Crystal; Space group; Case; Theory; Result; measured
BrCl3Cu; P-1; -; r2SCAN+rVV10; "absolute value of eQV_zz/h at the bromine nucleus 676 MHz; highest nuclear quadrupole resonance frequency of bromine 342 MHz"; -
potassium cerium titanium sulfide K3Ce3TiS8; R-3m; -; r2SCAN+rVV10; transport spin polarization 100 %; -
CCr4Ga2N; P-3m1; -; r2SCAN with spin–orbit coupling; "magnetocrystalline anisotropy energy per unit volume 0.62 MJ/m³; E_MAE 0.090 meV per magnetic atom"; -
copper mercury nickel fluoride CuHg2NiF8; P-1; -; r2SCAN+U; "nearest-neighbour bond length d(Cu–F) 1.90 Å; nearest-neighbour bond length d(Ni–F) 1.96 Å; nearest-neighbour bond length d(Hg–F) 2.25 Å"; -
aluminum selenide AlSe; -; two-dimensional crystal, strained +2% along both in-plane axes; DFT (LDA); lowest zone-center optical phonon frequency (negative if imaginary) 59.48 cm⁻¹; -
BaWO4 (101)/Ir (111) interface; -; -; r2SCAN+rVV10; vertical distance across the interface 2.29 Å; -
silver indium sulfide AgInS2; Pmn21; -; r2SCAN+rVV10; "optical dielectric constant (real part, 633 nm) 7.3; ε″(633 nm) 3.3"; -
V6MoWMn8; Fmmm; -; PET-OMat-S (machine-learned potential); formation energy per atom -0.21 eV per atom; -
calcium silver cobalt fluoride CaAgCoF6; Cc; -; DFT-HSE06; calculated smallest direct gap 2.17 eV; -
CaPd5Au2; I4/mmm; -; DFT-r2SCAN; "imaginary dielectric function ε2 (interband only) at 3 eV 9.5; imaginary dielectric function ε2 (interband only) at 5 eV 5.0"; -
lanthanum lutetium oxide LaLuO3; Pnma; (001) in-plane biaxial strain of +1%; ωB97X; calculated bandgap 11.38 eV; LaLuO3 (Pnma): optical gap = 5.6 eV (at an unstated temperature, on a single crystal)
BaAsS3; P21/c; electrons; HSE06 with spin–orbit coupling; "thermopower at 600 K for a doping level of 1e+18 cm⁻³ -744 μV/K; thermopower at 600 K for a doping level of 1e+19 cm⁻³ -546 μV/K; thermopower at 600 K for a doping level of 1e+20 cm⁻³ -347 μV/K; thermopower at 600 K for a doping level of 1e+21 cm⁻³ -148 μV/K"; -